Computed values

Calculations on Cs2PbNiBr6 (Fm-3m, cubic) with r²SCAN+U+rVV10 yield an average volume per atom of 33 A^3/atom.
In the lab, C10H22Cl2CuN2 (C2) shows a volume of 8.95 Å³/atom (300 K, diffraction). With r²SCAN+rVV10, we obtain for C10H22Cl2CuN2 (C2, monoclinic) an average volume per atom of 8 A^3/atom.
With r2SCAN meta-GGA, we obtain for CaNb3C4 (R-3m, rhombohedral) an average volume per atom of 12 A^3/atom.
Calculations on Sc2MnIr2Sn (P-3m1, trigonal) with r²SCAN+rVV10 yield an average volume per atom of 17 A^3/atom.